GGA-PBEsol run on InAl2P2N in P3m1 finished: elastic stiffness coefficient c44 = 37.13 GPa, ν_VRH = 0.297, hardness (Vickers, empirical estimate) = 6.814 GPa, longitudinal sound speed in the polycrystalline material = 6.542 km s⁻¹, shear sound speed (polycrystalline) = 3.516 km s⁻¹, θ_D from the mean sound velocity = 441.5 K
r²SCAN run on NbTc in Pm-3m finished: mass per unit volume = 9.90 g/cc, E_compound − E_competing phases = -137 meV/atom, cohesive energy per atom = 6.77 eV/atom, DOS at E_F = 0.27 per eV per atom
r2SCAN+rVV10 run on Na2SrSnSe4 in Fmm2 finished: formation energy from the elements = -1.28 eV/atom
r2SCAN+rVV10 run on BaHgTe2 in Pmc21 finished: mass per unit volume = 6.58 g/cc, E_compound − E_competing phases = -4 meV/atom, cohesive energy per atom = 3.14 eV/atom
r2SCAN+rVV10 run on Ba2SnBi2 in Immm finished: mass per unit volume = 7.16 g/cc, E_compound − E_competing phases = 42 meV/atom, cohesive energy per atom = 3.48 eV/atom, DOS at E_F = 0.45 per eV per atom
GGA-PBEsol run on T2-MgAl2C2, ε_[11-20] = -1%, uniaxial finished: average transverse strain = 0.265 %
r²SCAN run on Zr7B10N2 in P-6m2 finished: magnetic moment = 0.00 Bohr magnetons per atom
r²SCAN run on HfB2O5 in Pnnm finished: mass per unit volume = 4.81 g/cc, E_compound − E_competing phases = 154 meV/atom, cohesive energy per atom = 7.00 eV/atom
r2SCAN+rVV10 run on B1 lead monosulfide finished: mass per unit volume = 7.58 g/cc, cohesive energy per atom = 3.76 eV/atom; vs expt.: density = 7.5 g/cm³ (300 K), cohesive energy = 2.95 eV per atom (heats of formation)
r2SCAN+rVV10 run on Ag2HgF4 in P43212 finished: formation energy from the elements = -1.32 eV/atom
PET-OMat-S (machine-learned potential) run on BaCu2S2 in I4/mmm finished: average volume per atom = 19.4 Å^3/atom; vs expt.: BaCu2S2 (Pnma): volume = 19.67 Å³/atom (diffraction)
vdW-DF-cx run on Nb2Sb2S4F in R-3m finished: mass per unit volume = 5.39 g/cc, E_compound − E_competing phases = 89 meV/atom, DOS at E_F = 0.40 per eV per atom
r²SCAN run on LiMnCuGe2 in P4/nmm finished: site magnetic moment (max.) = 3.59 Bohr magnetons, magnetization = 0.00 T, magnitude of the spin polarisation of the Fermi-level density of states = 0.0 %, magnetic energy difference ΔE = E_other − E_FM (lowest-energy other order) = -155 meV per magnetic atom
r2SCAN+rVV10 run on Ba2IrVS6 in P-3m1 finished: average volume per atom = 22.0 Å^3/atom
Tersoff (force field) run on 2H-carborundum finished: average volume per atom = 10.4 Å^3/atom; vs expt.: volume = 10.34 Å³/atom (diffraction)
PBEsol with the coupling to phonons run on YPdSi3 in I4mm finished: electronic specific heat coefficient γ = 6.33 mJ/(mol K²)
r²SCAN run on cadmium zinc thiocyanate (CdZn(SCN)4) in I-4 finished: formation energy from the elements = 0.01 eV/atom
GGA-PBE run on diiron nitride (Fe2N) in Pnnm finished: mass per unit volume = 7.38 g/cc, E_compound − E_competing phases = 64 meV/atom, cohesive energy per atom = 5.06 eV/atom, DOS at E_F = 0.81 per eV per atom; vs expt.: Fe2N (phase not stated): density = 7.08 g/cm³ (X-ray density)
r²SCAN run on Ca3GeO5 in P4/nmm finished: mass per unit volume = 3.49 g/cc, E_compound − E_competing phases = 37 meV/atom, cohesive energy per atom = 5.56 eV/atom; vs expt.: Ca3GeO5 (triclinic, P-1): density = 3.55 g/cm³
HSE run on bismuth magnesium titanate (Bi2MgTiO6) in R3 finished: static k value = 37.3
HSE run on PdPtS2 in Pmmm finished: calculated E_gap = 0.99 eV
GGA-PBEsol run on In2BAs2Sb in I-4m2 (remark: without LO-TO splitting) finished: highest optical phonon frequency at Γ = 447 cm⁻¹
r2SCAN+rVV10 run on NaBBr4 in I-42m finished: static k value = 7.2
r²SCAN run on Li2AgBiSe3 in Cc finished: clamped-ion permittivity ε_∞ computed with the r2SCAN functional = 7.56
PBE+D3(BJ) run on BiSbSeTe2 in R3m, two-dimensional structure, number of layers: 2 finished: cleaving energy = 0.49 J m-2
r2SCAN+rVV10 run on InSnTe2 in R-3m finished: mass per unit volume = 6.62 g/cc, E_compound − E_competing phases = 40 meV/atom, cohesive energy per atom = 3.10 eV/atom, DOS at E_F = 0.43 per eV per atom
r²SCAN run on LiBa2AgPo4 in P-4m2 finished: spectral width of the transparent region above the lowest plasmon frequency = 0.07 eV, bandwidth of hyperbolic dispersion = 1.40 eV, C*_ab = 16, L* colour parameter = 51, a* (+ red, − green) = -1, b* component in CIE L*a*b* color space = -16
r²SCAN run on ordered LiI0.25Br0.75 in Pm-3m (remark: doubtful) finished: directionally averaged hole effective mass (harmonic mean) = 0.987 m0
SevenNet-l3i5 (machine-learned potential) run on ordered PbS0.6Se0.4 in C2/m, neutral missing S atom (VS) (site 1 of 2), pure-element reservoirs, 30-atom supercell finished: formation energy E_f = 1.71 eV
r²SCAN run on BaBeSiO4 in Cm finished: mass per unit volume = 4.14 g/cc, cohesive energy per atom = 6.31 eV/atom
GGA-PBEsol run on AlBN2 in R3m, -1.5% biaxial strain in the (0001) plane (remark: doubtful) finished: directionally averaged hole effective mass (harmonic mean) = 0.884 m0
r²SCAN run on C54-titanium disilicide, under biaxial strain of +1% in the (001) plane finished: average volume per atom = 14.2 Å^3/atom; vs expt.: unstrained TiSi2 (Fddd): volume = 14.14 Å³/atom (diffraction)